First ionization energy
- lead: 7.42 eV
- erbium: 6.11 eV
- barium: 5.21 eV
- cadmium: 8.99 eV
- niobium: 6.76 eV
- selenium: 9.75 eV
- ruthenium: 7.36 eV
- promethium: 5.58 eV
- aluminum: 5.99 eV
- chromium: 6.77 eV